Computed values

According to SevenNet-0 (machine-learned potential), La4CoPdN4 in Cmmm (remark: without LO-TO splitting) has a highest-frequency Γ mode without LO–TO splitting of 578 cm^-1.
At the r²SCAN+SOC level, hole transport in SrBiVO5 in P-1 shows a maximum S²σ/τ at 300 K of 8.9 ×10¹⁰ W/(m K² s), a maximum S²σ/τ at 600 K of 16 ×10¹⁰ W/(m K² s) and a maximum S²σ/τ at 900 K of 17 ×10¹⁰ W/(m K² s).
According to LDA, V2Al in I4/mmm has a volume of 13.5 Å3/atom.
According to r²SCAN, with independent particles, La2Ir5B4 in Fmmm has a k_film(193 nm) of 2.03, a film refractive index at 193 nm of 2.16 and a thickness for OD 3 at 193 nm of 52 nm.
At the r2SCAN level, Cu2FeSn3S8 in R-3m shows a volume of 20.0 Å3/atom.
At the HSE06 level, NbPt3 in I4/mmm shows a volume of 15.5 Å3/atom. In experiments on NbPt3 (P21/m), the volume is 15.35 Å³/atom (diffraction).
At the r²SCAN with HSE06 band edges level, Al on Mg's site in MgSeO4 in Pnma (in equilibrium with the phases into which the crystal would decompose) shows a defect formation energy at the valence band maximum (q = +1) of -1.66 eV, a defect formation energy at the valence band maximum (q = -1) of 6.18 eV, a defect formation energy at the valence band maximum (q = -2) of 10.97 eV and a defect formation energy at the valence band maximum (q = -3) of 16.08 eV.
At the PBEsol+D3(BJ) level, Al4PAs3 in P-4m2 shows a speed of sound (shear waves, polycrystal) of 3.431 km s⁻¹ and a Debye characteristic temperature from elastic data of 407.9 K.
According to HSE06, Au2AgGa2 in P-3m1 (remark: doubtful: it relaxed to a cell whose proportions differ from the given one's by over 8%) has a lowest Γ-point phonon frequency excluding acoustic modes (imaginary reported as negative) of 61.22 cm^-1.
At the evGW0@r²SCAN level, RbPbTlBr6 in P312 shows a calculated minimum direct band gap of 3.890 eV.
According to r2SCAN, Ti4Bi2Sb5As in Amm2 has a crystal density of 8.229 g/cm^3, a mean nearest-neighbour distance of 2.871 Å, an a-axis lattice constant of 5.841 Å, a unit-cell parameter b of 9.479 Å, a unit cell dimension c of 9.426 Å and an avg. distance from Sb to its 5 NNs of 2.922 Å.
At the r2SCAN level, Zr4NbTe4(100) surface in I4/m (Te termination above Zr) shows a work function φ of 3.49 eV.